Compound	Symmetry	System	Functional	Remark	Result	lab value
tribarium tungstate (0 1 0) surface	C2/m	9.1 Å film	HSE12	-	surface electron affinity 2.34 eV	-
Cs6Au2H3Cl	C2/m	-	hybrid DFT (HSE06)	-	calculated least direct gap 1.84 eV; calculated band gap with spin-orbit coupling 1.69 eV; calculated least direct gap with spin-orbit coupling 1.85 eV	-
Ba4RhAuCl2	P2/m	-	r2SCAN+rVV10	-	plasma frequency 2.55 eV; rms Fermi velocity 3.70 ×10⁵ m/s; resistivity times mean free path 29.4 ×10⁻¹⁶ Ω m²; lowest plasma frequency 1.07 eV; highest plasma frequency 3.05 eV; resistivity times mean free path along best axis 21.0 ×10⁻¹⁶ Ω m²	-
O1-nickel dioxide	P$\bar{3}$m1	-	perturbation theory (r2SCAN+U)	-	electronic permittivity, as AMSET was given it 9.8	-
Rb$_{2}$NiMnCl$_{6}$	R$\bar{3}$m	-	r2SCAN+U+rVV10 shifted to the HSE06 gap	-	refractive index at long wavelengths 1.79; electronic permittivity 3.20; refractive index at 589 nm 1.83; birefringence at long wavelengths 0.013; birefringence at 589 nm 0.014; Abbe number 23	-
diaspore (aluminium oxyhydroxide)	Pnma	-	r2SCAN+D4	-	volume 7.3 Å³ per atom	volume 7.38 Å³/atom (diffraction)
ordered Sn$_{0.25}$Ge$_{0.75}$S	Pm	-	r2SCAN+rVV10	-	energy above hull 27 meV/atom; cohesive energy 3.83 eV/atom; density 4.40 g/cm³; formation energy with spin-orbit coupling -0.327 eV/atom	-
YScO3	Ibca	electrons	r2SCAN with spin–orbit coupling	-	Seebeck coefficient at 600 K (doping 1e+18 per cm³) -581 μV/K; Seebeck coefficient at 600 K (doping 1e+19 per cm³) -384 μV/K; Seebeck coefficient at 600 K (doping 1e+20 per cm³) -201 μV/K; Seebeck coefficient at 600 K (doping 1e+21 per cm³) -80 μV/K	-
ordered NaI$_{0.2}$Cl$_{0.8}$	I4/m	-	hybrid DFT (HSE06)	-	calculated band gap 5.71 eV	-
Ba2CaP2	P21/c	-	HSE06 with spin-orbit coupling where it matters, over all directions	-	mean electron mass 1.15 electron masses	-
silicon carbide	Imm2	at 4 GPa	PET-MAD-S 1.6 (machine-learned potential)	-	lowest optical phonon at the zone centre (negative if imaginary) 334.5 cm⁻¹	-
Ra$_{2}$SrOsO$_{6}$	I4/m	-	DFT (r2SCAN)	-	calculated band gap 0.00 eV	-
ordered BaGaTa$_{0.5}$Nb$_{0.5}$O$_{5}$	P$\bar{1}$	-	HLE16	-	calculated band gap 3.11 eV	-
1T-niobium ditelluride	P$\bar{3}$m1	at 2 GPa	DFT (r2SCAN)	-	density of states within about 0.2 eV of the Fermi level 0.614 states/eV per atom; mean Fermi velocity 4.701 10⁵ m/s	-
Pm-3m PrB6(111) on Pnma GeSe(100)	-	-	r2SCAN+rVV10	this method failed a lab check: work of separation	work of separation 0.606 J/m²	-
BaRh2P2	C2/c	-	DFT (r2SCAN)	-	interband ε2 (3 eV) 9.4; interband ε2 (5 eV) 6.4	-